Computed values

LiMnTiO4 (Imma) by r2SCAN+U → largest atomic magnetic moment 3.34 μB, saturation magnetisation μ_0M_s 0.00 T, energy gain of the FM state over the most stable alternative spin configuration -47 meV per magnetic atom
Li$_{5}$Nb$_{6}$O$_{18}$ (P1, triclinic) by r2SCAN (remark: the magnetic order is undecided) → largest atomic magnetic moment 0.71 μB, saturation magnetisation μ_0M_s 0.04 T, energy gain of the FM state over the most stable alternative spin configuration 0.0 meV per magnetic atom
Bi2MnO4 (P21/c) by r2SCAN → largest atomic magnetic moment 4.13 μB, saturation magnetisation μ_0M_s 0.00 T, energy gain of the FM state over the most stable alternative spin configuration -40 meV per magnetic atom
Ag$_{5}$S$_{3}$ (C2, monoclinic) by r2SCAN+rVV10 (remark: the magnetic order is undecided) → largest atomic magnetic moment 0.07 μB, saturation magnetisation μ_0M_s 0.00 T, abs((N_↑ − N_↓)/(N_↑ + N_↓)) at E$_{F}$ 18 %
Cd$_{2}$NiO$_{2}$(OH)$_{2}$ (R$\bar{3}$m, rhombohedral) by r2SCAN → largest atomic magnetic moment 1.64 μB, saturation magnetisation μ_0M_s 0.00 T, energy gain of the FM state over the most stable alternative spin configuration -5 meV per magnetic atom
Tb$_{4}$CdS$_{2}$ (Cmcm, orthorhombic) by r2SCAN (remark: 4f moments left out; the magnetic order is undecided) → largest atomic magnetic moment 0.06 μB, saturation magnetisation μ_0M_s 0.04 T, abs((N_↑ − N_↓)/(N_↑ + N_↓)) at E$_{F}$ 3 %
Sc$_{5}$O$_{2}$ (C2/c, monoclinic) by r2SCAN → largest atomic magnetic moment 0.27 μB, saturation magnetisation μ_0M_s 0.00 T, abs((N_↑ − N_↓)/(N_↑ + N_↓)) at E$_{F}$ 0.00 %
CuPtO$_{2}$ (I4$_{1}$22, tetragonal) by r2SCAN+U → largest atomic magnetic moment 0.64 μB, saturation magnetisation μ_0M_s 0.00 T, energy gain of the FM state over the most stable alternative spin configuration -13 meV per magnetic atom
TaMnPd$_{6}$ (P4/mmm, tetragonal) by r2SCAN (remark: the magnetic order is undecided) → largest atomic magnetic moment 4.28 μB, saturation magnetisation μ_0M_s 0.45 T, abs((N_↑ − N_↓)/(N_↑ + N_↓)) at E$_{F}$ 17 %, energy gain of the FM state over the most stable alternative spin configuration 2 meV per magnetic atom
Sc$_{2}$MnAlBi (P$\bar{6}$m2, hexagonal) by r2SCAN+rVV10 → largest atomic magnetic moment 3.62 μB, saturation magnetisation μ_0M_s 0.00 T, abs((N_↑ − N_↓)/(N_↑ + N_↓)) at E$_{F}$ 0.00 %, energy gain of the FM state over the most stable alternative spin configuration -60 meV per magnetic atom
FeAu$_{6}$HgBi$_{4}$Sb$_{12}$ (R$\bar{3}$, rhombohedral) by r2SCAN → largest atomic magnetic moment 2.81 μB, saturation magnetisation μ_0M_s 0.00 T, abs((N_↑ − N_↓)/(N_↑ + N_↓)) at E$_{F}$ 0.00 %
L10 CoNi (P4/mmm, tetragonal) by r2SCAN → largest atomic magnetic moment 2.00 μB, saturation magnetisation μ_0M_s 1.41 T, abs((N_↑ − N_↓)/(N_↑ + N_↓)) at E$_{F}$ 57 %, energy gain of the FM state over the most stable alternative spin configuration 121 meV per magnetic atom [lab value: Co0.5Ni0.5 (alloy, Fm-3m): saturation moment per atom 1.14 μB; CoNi (Fm-3m): ordered moment 1.8 μB (for Co, neutron diffraction)]
Y2CuHfO6 (C2/m) by r2SCAN → largest atomic magnetic moment 0.64 μB, saturation magnetisation μ_0M_s 0.00 T, energy gain of the FM state over the most stable alternative spin configuration -10 meV per magnetic atom
iron monosulfide (FeS) (R$\bar{3}$m, rhombohedral) by r2SCAN+rVV10 (remark: the magnetic order is undecided) → largest atomic magnetic moment 3.30 μB, saturation magnetisation μ_0M_s 0.00 T, abs((N_↑ − N_↓)/(N_↑ + N_↓)) at E$_{F}$ 0.00 % [lab value: FeS (P-62c): ordered moment 3.21 μB (for Fe)]
Ni8OSe15 (Cm) by r2SCAN (remark: the magnetic order is undecided) → largest atomic magnetic moment 1.29 μB, saturation magnetisation μ_0M_s 0.00 T
Gd$_{2}$CoSn$_{6}$ (Cmmm, orthorhombic) by r2SCAN → largest atomic magnetic moment 7.16 μB, saturation magnetisation μ_0M_s 0.00 T, abs((N_↑ − N_↓)/(N_↑ + N_↓)) at E$_{F}$ 0.00 %, energy gain of the FM state over the most stable alternative spin configuration -9 meV per magnetic atom
BaSrTiF6 (Imm2) by r2SCAN+U (remark: the magnetic order is undecided) → largest atomic magnetic moment 1.50 μB, saturation magnetisation μ_0M_s 0.17 T, energy gain of the FM state over the most stable alternative spin configuration 0.0 meV per magnetic atom
Mg$_{7}$NiSc$_{16}$O$_{32}$ (P$\bar{4}$3m, cubic) by r2SCAN0 (remark: the magnetic order is undecided) → largest atomic magnetic moment 1.76 μB, saturation magnetisation μ_0M_s 0.04 T
Mn$_{2}$AlCr$_{3}$S$_{8}$ (R$\bar{3}$m, rhombohedral) by r2SCAN → largest atomic magnetic moment 4.13 μB, saturation magnetisation μ_0M_s 0.00 T, energy gain of the FM state over the most stable alternative spin configuration -8 meV per magnetic atom
SrTiCu (Cmcm, orthorhombic) by r2SCAN (remark: the magnetic order is undecided) → largest atomic magnetic moment 0.07 μB, saturation magnetisation μ_0M_s 0.02 T, abs((N_↑ − N_↓)/(N_↑ + N_↓)) at E$_{F}$ 22 %
Mn$_{3}$Pd$_{2}$ (Immm, orthorhombic) by r2SCAN → largest atomic magnetic moment 4.06 μB, saturation magnetisation μ_0M_s 0.00 T, abs((N_↑ − N_↓)/(N_↑ + N_↓)) at E$_{F}$ 0.00 %, energy gain of the FM state over the most stable alternative spin configuration -208 meV per magnetic atom
LiNi$_{12}$IrO$_{14}$ (R$\bar{3}$, rhombohedral) by r2SCAN+U → largest atomic magnetic moment 1.66 μB, saturation magnetisation μ_0M_s 0.00 T, energy gain of the FM state over the most stable alternative spin configuration -85 meV per magnetic atom
Ca3MoO5 (Pnma) by r2SCAN → largest atomic magnetic moment 0.89 μB, saturation magnetisation μ_0M_s 0.00 T, abs((N_↑ − N_↓)/(N_↑ + N_↓)) at E$_{F}$ 0.00 %, energy gain of the FM state over the most stable alternative spin configuration -46 meV per magnetic atom
potassium monoferrite (KFeO$_{2}$) (I$\bar{4}$2d, tetragonal) by r2SCAN → largest atomic magnetic moment 3.50 μB, saturation magnetisation μ_0M_s 0.00 T, energy gain of the FM state over the most stable alternative spin configuration -441 meV per magnetic atom [lab value: KFeO2 (Pbca): ordered moment 3.91 μB (for Fe, neutron powder diffraction)]